HoNi9In2 (YNi9In2 type, P4/mbm, Z = 2) by measurement -> unit cell volume 323.2 Å³
Li2AgPb (F-43m, Z = 4, diffraction) by measurement -> unit cell volume 297.8 Å³
CeInPd2 (P63/mmc, 8 atoms per cell, diffraction) by measurement -> unit cell volume 170.5 Å³
YMgAg (P-62m, 9 atoms per cell) by measurement -> unit cell volume 210.3 Å³
Tb (hcp, P63/mmc, 2 atoms per cell, 298 K) by measurement -> unit cell volume 63.86 Å³
YbPd (Pm-3m, 2 atoms per cell, diffraction) by measurement -> unit cell volume 40.71 Å³
PtSn2 (fluorite type, Fm-3m, 12 atoms per cell) by measurement -> unit cell volume 265.2 Å³
Cr2GaN (MAX phase, P63/mmc, 8 atoms per cell) by measurement -> unit cell volume 91.09 Å³
CeMgPd (P-62m, Z = 3, diffraction) by measurement -> unit cell volume 209.2 Å³
TiOs (Pm-3m, Z = 1, diffraction) by measurement -> unit cell volume 29.22 Å³
AuBe (cubic FeSi-type B20, P213, 8 atoms per cell, 300 K, powder X-ray diffraction) by measurement -> unit cell volume 101.7 Å³
NbN (δ', hexagonal, P63/mmc, 4 atoms per cell) by measurement -> unit cell volume 42.14 Å³
InCuTe2 (I-42d, Z = 4, polycrystal, powder XRD) by measurement -> unit cell volume 476.5 Å³
HgGa2S4 (tetragonal, I-4, 14 atoms per cell) by measurement -> unit cell volume 310.2 Å³
CaCd2Sb2 (P-3m1, 5 atoms per cell, diffraction) by measurement -> unit cell volume 142.2 Å³
Zn2In2S5 (IIa, P63mc, 18 atoms per cell, 300 K) by measurement -> unit cell volume 396 Å³
Sr2NiWO6 (I4/m, 20 atoms per cell, 292 K, powder XRD) by measurement -> unit cell volume 244.7 Å³
Bi4Te2S (joséite-B, R-3m, hexagonal axes, 21 atoms per cell) by measurement -> unit cell volume 661.7 Å³
LiLa3SiS7 (hexagonal, P63, 24 atoms per cell) by measurement -> unit cell volume 532.4 Å³
ZrFe2 (cubic, Fd-3m, 24 atoms per cell) by measurement -> unit cell volume 353.4 Å³
NaCoF4 (Pbcn, 24 atoms per cell, Guinier X-ray powder diffraction) by measurement -> unit cell volume 295.8 Å³
Sb2Te3 (R-3m, hexagonal axes, Z = 3, 302 K, diffraction) by measurement -> unit cell volume 479.6 Å³
Co3O4 (spinel, Fd-3m, 56 atoms per cell, calcined catalyst powder, 36.8 nm crystallites, XRD) by measurement -> unit cell volume 524.2 Å³
NaWO3 (cubic perovskite, Pm-3m, 5 atoms per cell) by measurement -> unit cell volume 57.79 Å³
Cs3ZnBr5 (I4/mcm, Z = 4, X-ray diffraction) by measurement -> unit cell volume 1405 Å³
H2C3INF2 (P-1, Z = 2, 180 K, diffraction) by measurement -> unit cell volume 271.9 Å³
WGe2 (MoSi2 type, I4/mmm, Z = 2, Ge-rich limit of homogeneity range, quenched from 77 kbar synthesis, X-ray powder diffraction) by measurement -> unit cell volume 90.3 Å³
TiFeSn (F-43m, 12 atoms per cell, diffraction) by measurement -> unit cell volume 253.6 Å³
RbCl (NaCl type, Fm-3m, 8 atoms per cell) by measurement -> unit cell volume 278.4 Å³
KTaO3 (cubic perovskite, Pm-3m, Z = 1, 753 K) by measurement -> unit cell volume 64.12 Å³
LiNH2 (α, tetragonal, I-4, 32 atoms per cell) by measurement -> unit cell volume 259.7 Å³
CrNbF6 (I4/mmm, Z = 2, powder diffraction) by measurement -> unit cell volume 259.5 Å³